Mn₂NiSn₃ (Cmmm) by DFT-r2SCAN => energy of formation -0.07 eV/atom
MgMnO2 (Pmmn) by r2SCAN+U => energy of formation -2.49 eV/atom
CaMgCl₄ (P2/m) by r2SCAN+rVV10 => energy of formation -2.48 eV/atom
Mn₃Ni₁₄Be₈Si₃ (P4/nmm) by DFT-r2SCAN => energy of formation -0.45 eV/atom
BaCuAl₂ (R3̄m) by DFT-r2SCAN => energy of formation -0.25 eV/atom
Ba2H3Br (P-3m1) by DFT-r2SCAN => energy of formation -1.20 eV/atom
IrAlSi (Pbca) by DFT-r2SCAN => energy of formation -0.81 eV/atom
Re₉CN₂ (P6̄2m) by vdW-DF3-opt2 => energy of formation -0.13 eV/atom
Ag₄TiSe₄ (I4̄2m) by r2SCAN+rVV10 => energy of formation -0.46 eV/atom
Zn2VN3 (Cmc21) by DFT-r2SCAN => energy of formation -0.59 eV/atom
ordered PdIn₀.₅Al₀.₅ (P4/mmm) by TPSS => energy of formation -0.71 eV/atom
spinel magnesium orthogermanate by DFT-r2SCAN => energy of formation -2.58 eV/atom
Co₃Mn₃Ge₂Te₄ (P6̄m2) by DFT-r2SCAN => energy of formation -0.22 eV/atom
Ag₂MgGeS₄ (I4̄2m) by DFT-r2SCAN => energy of formation -0.63 eV/atom
Nd₃ReO₇ (Cmcm) by DFT-r2SCAN => energy of formation -3.08 eV/atom
MoNi7 (P-6m2) by DFT-r2SCAN => energy of formation 0.06 eV/atom
CaSnS₃ (Pnma) by HSE06+D3 => energy of formation -1.27 eV/atom
Au₂Cu₂SnBi (I4mm) by BEEF-vdW (remark: doubtful: it includes the strain energy of another functional's geometry) => energy of formation 0.01 eV/atom
C₁₆H₁₄Cl₂N₂O₂ (P1̄) by r2SCAN+rVV10 => energy of formation -0.14 eV/atom
Ni₁₄GaAs (P4/mmm) by DFT-r2SCAN => energy of formation -0.08 eV/atom
ordered In₀.₅Ga₀.₅P₀.₇₅Sb₀.₂₅ (R3m) by AM05 (remark: doubtful: it includes the strain energy of another functional's geometry) => energy of formation -0.20 eV/atom
ZrAl3-type Pd₃Tl by DFT-r2SCAN => energy of formation -0.25 eV/atom
TiTa₅C₃ (C2/m) by DFT-r2SCAN => energy of formation -0.60 eV/atom
Ag₃Sn (Pm3̄m) by DFT-r2SCAN => energy of formation 0.04 eV/atom; vs measured: Ag3Sn (Pmmn): formation enthalpy = -18.8 kJ/mol (extrapolated from measurements at 327 to 427 K, at 298 K, by electromotive force measurements)